DFT results

## Ge4P3 (space group R-3m)
r2SCAN+rVV10 results
resistivity times mean free path along worst axis: 26.3 ×10⁻¹⁶ Ω m²

## Cd5S3Te2 (space group I-4m2)
M11-L results
mean electron effective mass: 0.16 electron masses

## lanthanum oxide bromide (space group P4/nmm), absolute temperature 300 K
r2SCAN results
frequency below which heat is carried in 100 nm grains (50%): 71 cm-1
frequency below which heat is carried in 100 nm grains (90%): 339 cm-1

## lithium thallium cadmium telluride LiTlCdTe2 (space group C2/m)
r2SCAN+rVV10 results
energy above hull: 26 meV/atom
cohesive energy: 2.70 eV/atom
density: 6.27 g/cm³
formation energy with spin-orbit coupling: -0.605 eV/atom

## rutile tin(IV) oxide (space group P42/mnm)
LAK results
volume: 12.2 Å³ per atom
lab value: volume = 11.92 Å³/atom (diffraction)

## C4H11ClSi (space group Pna21)
r2SCAN+rVV10 results
mean Bader basin volume (Si): 4.5 Å³
mean Bader basin volume (C): 14.1 Å³
mean Bader basin volume (H): 7.2 Å³
mean Bader basin volume (Cl): 31.4 Å³

## P-3m1 MgI2(0001) on P63/mmc MoTe2(0001)
r2SCAN+rVV10 results
work of separation: 0.222 J/m²
shortest distance across: 3.99 Å
interface dipole: -0.135 eV

## ScSbO4 (space group P21/c)
r2SCAN results
rms displacement at 298 K (Sc, a): 0.067 Å
rms displacement at 298 K (Sc, b): 0.072 Å
rms displacement at 298 K (Sc, c): 0.068 Å
rms displacement at 298 K (Sb, a): 0.051 Å
rms displacement at 298 K (Sb, b): 0.052 Å
rms displacement at 298 K (Sb, c): 0.050 Å

## Cs4K2CuSi2O8 (space group P42/mnm)
r2SCAN results
bulk modulus: 41 GPa

## Nb-Ni-Pt compound Nb4NiPt (space group P2/m)
r2SCAN results
volume: 16.2 Å³ per atom

## CoReO4 (space group Cmmm)
r2SCAN+U results
mean Bader charge (Co): 1.51 e
mean Bader charge (Re): 2.84 e
mean Bader charge (O): -1.09 e

## Mg4Pd3Au2 (space group C2/m)
r2SCAN results
states at the Fermi level: 0.27 per eV per atom

## barium uranium telluride Ba2UTe4 (space group Pbam)
r2SCAN+rVV10 results
electrons per atom (filled shells, Ba 5p): 6.0
band centre from the valence band top (filled shells, Ba 5p): -13.28 eV
electrons per atom (filled shells, U 6d): 2.3
electrons per atom (filled shells, U 5f): 2.9
band centre from the valence band top (filled shells, U 5f): -0.71 eV
electrons per atom (filled shells, Te 5s): 1.8

## β-germanium(II) telluride, CB electrons
HSE06 + SOC results
highest power factor over relaxation time (300 K): 47 ×10¹⁰ W/(m K² s)
highest power factor over relaxation time (600 K): 190 ×10¹⁰ W/(m K² s)
highest power factor over relaxation time (900 K): 380 ×10¹⁰ W/(m K² s)

## interface between YSi and Si(110), with interfacial P
r2SCAN results
interface energy: 0.60 J/m²

## ZrS2/PdS2 bilayer
r2SCAN+rVV10 with HSE06 band edges results
electron barrier from the lower sheet into the upper: -0.950 eV